{"formula": "Hf(0001) on CoSi(001) (FeSi structure)", "xc": "r²SCAN+rVV10", "remark": "this method failed its lab check", "work of separation [J/m²]": 4.37, "work of adhesion (at most twice the metal's surface energy) [J/m²]": 4.33}
{"formula": "RuMo2V3", "sg": "P4/mmm, No. 123", "xc": "GGA-PBEsol", "remark": "without LO-TO splitting", "highest zone-center phonon [cm⁻¹]": 312}
{"formula": "CrFePt2", "sg": "I-4m2", "xc": "GGA-PBEsol", "lowest optical phonon at the zone centre (negative if imaginary) [cm⁻¹]": 140.0}
{"formula": "Ga2La4O", "sg": "I4/mmm, No. 139", "xc": "GGA-PBEsol", "bulk modulus [GPa]": 61}
{"formula": "Pbca PdS2(001) on F-43m GaAs(110), fit 2", "xc": "r²SCAN+rVV10", "work of separation [J/m²]": 0.266, "shortest distance across [Å]": 3.33, "interface dipole [eV]": 0.0677}
{"formula": "Na4CrO4", "sg": "P-1", "xc": "r²SCAN+U", "Curie Weiss temperature [K]": 1.8}
{"formula": "Sc2MgO4", "sg": "Fd-3m, No. 227", "case": "electrons as charge carriers", "xc": "r²SCAN with spin–orbit coupling", "highest power factor over relaxation time (300 K) [×10¹⁰ W/(m K² s)]": 8.1, "highest power factor over relaxation time (600 K) [×10¹⁰ W/(m K² s)]": 22, "highest power factor over relaxation time (900 K) [×10¹⁰ W/(m K² s)]": 40}
{"formula": "Sr3In2Ge4", "sg": "C2/m", "xc": "r²SCAN", "states at the Fermi level per eV per atom of its element (Sr 4d)": 0.051, "states at the Fermi level per eV per atom of its element (In 5s)": 0.012, "states at the Fermi level per eV per atom of its element (In 5p)": 0.019, "states at the Fermi level per eV per atom of its element (Ge 4s)": 0.008, "states at the Fermi level per eV per atom of its element (Ge 4p)": 0.083}
{"formula": "La4Y3Mg", "sg": "P4/mmm", "xc": "r²SCAN", "colour CIELAB (L*)": 81, "colour CIELAB (a*)": 1, "colour CIELAB (b*)": -1, "colour CIELAB (C*)": 1}
{"formula": "MgNiGe", "sg": "P4/nmm", "xc": "GGA-PBEsol", "bulk modulus [GPa]": 89}
{"formula": "ZrS2", "sg": "I4/m, No. 87", "lab value": "ZrS2 (1T octahedral layered, P-3m1): band gap 1.68 eV", "xc": "r²SCAN with spin–orbit coupling", "r2SCAN gap with the coupling [eV]": 1.47}
{"formula": "C6H2O2N2Cl2", "sg": "P-1, No. 2", "xc": "r²SCAN+rVV10", "elastic constant (C44) [GPa]": 9.5, "elastic constant (C55) [GPa]": 5.8, "elastic constant (C66) [GPa]": 9.0, "elastic constant (C14) [GPa]": -1.3, "elastic constant (C15) [GPa]": 1.9, "elastic constant (C16) [GPa]": 0.2}
{"formula": "amorphous Ge12As17Sb27Se44 (at.%)", "xc": "r²SCAN+rVV10", "remark": "a learned potential made the glass", "harmonic heat capacity (100 K) [J/(g K)]": 0.203, "harmonic heat capacity (150 K) [J/(g K)]": 0.238, "harmonic heat capacity (200 K) [J/(g K)]": 0.255, "harmonic heat capacity (250 K) [J/(g K)]": 0.263, "harmonic heat capacity (300 K) [J/(g K)]": 0.268, "harmonic heat capacity (400 K) [J/(g K)]": 0.273}
{"formula": "RhCa2BaO5", "sg": "Immm, No. 71", "xc": "r²SCAN shifted to the HSE06 gap", "refractive index at long wavelengths": 2.90, "electronic permittivity": 8.40, "birefringence at long wavelengths": 1.782, "birefringence at 589 nm": 0.877, "onset of direct absorption at 1 per μm [eV]": 1.60}
{"formula": "AgNdBaS3", "sg": "Cmcm, No. 63", "xc": "r²SCAN+rVV10", "mean Bader basin volume (Ag) [Å³]": 19.3, "mean Bader basin volume (Ba) [Å³]": 26.4, "mean Bader basin volume (Nd) [Å³]": 18.6, "mean Bader basin volume (S) [Å³]": 28.9}
{"formula": "Ti4PtRh2", "sg": "R-3m, No. 166", "xc": "HSE", "volume [Å³ per atom]": 16}